Computed values

Ga3NP2 (space group #119), -1% uniaxial strain along [001] | revPBE0 | calculated smallest direct gap 1.876 eV
SiBiTe3 (space group #148) | HSE06+D3 | calculated smallest direct gap 1.359 eV; vs experimental value: band gap 0.25 eV (infrared absorption edge)